Simulation summary

| formula | symmetry | case | theory | result | lab value |
|---|---|---|---|---|---|
| Pd | - | at 2 GPa | DFT (PBEsol) | elastic tensor component C44 79.68 GPa; Poisson's ratio from the Hill-averaged bulk and shear moduli 0.381; polycrystalline longitudinal sound velocity 4.848 km/s; polycrystalline transverse sound velocity 2.126 km/s; θD from the mean sound velocity 293.8 K | Pd (Fm-3m): C44 71.7 GPa (at room temperature, on a single crystal); Pd (Fm-3m) at ambient pressure: Poisson's ratio 0.39 (296 K, annealed), Debye temperature 275 K; Pd (fcc, Fm-3m) at ambient pressure: longitudinal speed of sound 4540 m/s (293 K), transverse speed of sound 1900 m/s |
| In2AlN3 | P3m1 | - | PET-OMAD-S (machine-learned potential) | elastic tensor component C44 50.82 GPa; Poisson's ratio from the Hill-averaged bulk and shear moduli 0.318; HV (empirical estimate) 9.300 GPa; polycrystalline longitudinal sound velocity 6.200 km/s; polycrystalline transverse sound velocity 3.205 km/s; θD from the mean sound velocity 445.5 K | - |
| Mo2TaWN2 | P4mm | - | PET-OMat-S (machine-learned potential) | elastic tensor component C44 122.8 GPa; Poisson's ratio from the Hill-averaged bulk and shear moduli 0.296; polycrystalline longitudinal sound velocity 6.183 km/s; polycrystalline transverse sound velocity 3.328 km/s; θD from the mean sound velocity 478.8 K | - |
| ZnTe | - | - | DFT (PBEsol) | elastic tensor component C44 32.29 GPa; Poisson's ratio from the Hill-averaged bulk and shear moduli 0.299; polycrystalline longitudinal sound velocity 3.830 km/s; polycrystalline transverse sound velocity 2.050 km/s; θD from the mean sound velocity 224.8 K | C44 31.15 GPa (cubic, single crystal, 298 K), Poisson's ratio 0.3 (isotropic average of measured elastic constants), longitudinal speed of sound 3.8 km/s (298 K), Debye temperature 223 K |